{"compound": "orthorhombic YFeO3", "space_group": "#62", "method": "DFT (PBE)", "volume [Å³/atom]": 11.4, "measured": "volume 11.19 Å³/atom (diffraction)"}